Rh2CoAl, film, in (11-20) orientation,, about 8 Å thick, with platinum in place of the outermost aluminum; WC; workfunction: 4.56 eV
CoRhSi [Pnma], (210) facet; r2SCAN; workfunction: 4.86 eV
Y3Pt [Pnma], (021) facet; r2SCAN; workfunction: 3.22 eV
LaAg8Al4 [I4/mmm], (101) facet, half a plane of Ag termination above LaAg2Al2; r2SCAN; workfunction: 3.79 eV
face-centered cubic platinum, (110) facet, 9.7-Å-thick slab; PBEsol; workfunction: 5.32 eV; vs measured: work function = 5.4 eV ((110) face)
SmCuSn [P63mc], (0001) facet, half a plane of Sm termination above Sn; r2SCAN; workfunction: 2.40 eV
La5NiGa2 [Pbam], (100) facet, La termination above La and Ga; r2SCAN; workfunction: 2.51 eV
Ru4CuAl5 [P4/m], (101) surface, 11.0 Å film; r2SCAN+SOC; workfunction: 4.18 eV
Y3Ir2 [I4/mcm], (001) facet, YIr termination above 4 Y; r2SCAN; workfunction: 3.03 eV
half-Heusler TiRhSb, (110) facet, 6.4-Å-thick slab; PBEsol; workfunction: 4.27 eV
Cu3Nb(PO4)4 [Pm], (010) facet, 2 O termination above Cu2P2O4; r2SCAN; workfunction: 7.95 eV
Ta2PdAl3 [P63/mmc], (10-10) facet, 4.5-Å-thick slab; r2SCAN; workfunction: 4.34 eV
Cu4Si [I4/m], (110) surface, ending in half a plane of Si over Cu; r2SCAN; workfunction: 4.80 eV
Fe4CoIn2 [R-3m], (10-14) surface; r2SCAN; workfunction: 4.16 eV
ZrNi2Ga, film, in (110) orientation,, slab thickness of about 8 Å; HSE03; workfunction: 3.80 eV
Ag3Cu [R-3m], (11-20) facet, 4.2-Å-thick slab; PBEsol; workfunction: 4.37 eV
TaPdZn2 [P4/mmm], (110) facet, 8.1-Å-thick slab; PBEsol; workfunction: 4.56 eV
CaBe2Ge2-type HoIr2Si2, (100) facet, HoIr2Si2 termination above HoIr2Si2; r2SCAN; workfunction: 4.37 eV
CaPd5 [P6/mmm], (10-10) facet, Pd termination above 2 Pd; r2SCAN; workfunction: 5.27 eV
WNi [P21/m], (010) facet, nonmagnetic calculation; r2SCAN; workfunction: 5.06 eV
Y3Ga9Al2 [Immm], (011) facet, Ga termination above Ga and Y; r2SCAN; workfunction: 4.23 eV
Au2Cu3, film, in (001) orientation,, about 15 Å thick, with silver in place of the outermost gold; HSE06; workfunction: 4.06 eV
Tb2Fe3Al [P63/mmc], (11-22) facet; r2SCAN; workfunction: 3.40 eV
LaPt3Al2 [P6/mmm], (10-10) facet, half a plane of LaPt termination above Al; r2SCAN; workfunction: 3.58 eV
YZrAs2 [R-3m], (0001) facet, half a plane of Y termination above As; r2SCAN; workfunction: 2.66 eV
HfZrS3Te [Pm], 2D form, layer count 1; rev-vdW-DF2 (remark: doubtful); workfunction: 5.14 eV
Sc4GeSe3 [I4/mmm], (101) facet, ScSe termination above ScGe; r2SCAN; workfunction: 3.14 eV
Pt5ZnAl2 [Cmmm], (111) facet; r2SCAN; workfunction: 4.89 eV
cubic Laves phase CaNi2, (111) facet, half a plane of Ni termination above Ca; r2SCAN; workfunction: 2.70 eV
BaGdO2 [R-3m], (0001) facet, half a plane of Ba termination above O; r2SCAN; workfunction: 2.76 eV
Ca6TaO8 [Fm-3m], (100) facet, Ca2TaO4 termination above O; r2SCAN; workfunction: 2.09 eV
Mo2BeB [Amm2], (120) facet; r2SCAN; workfunction: 4.28 eV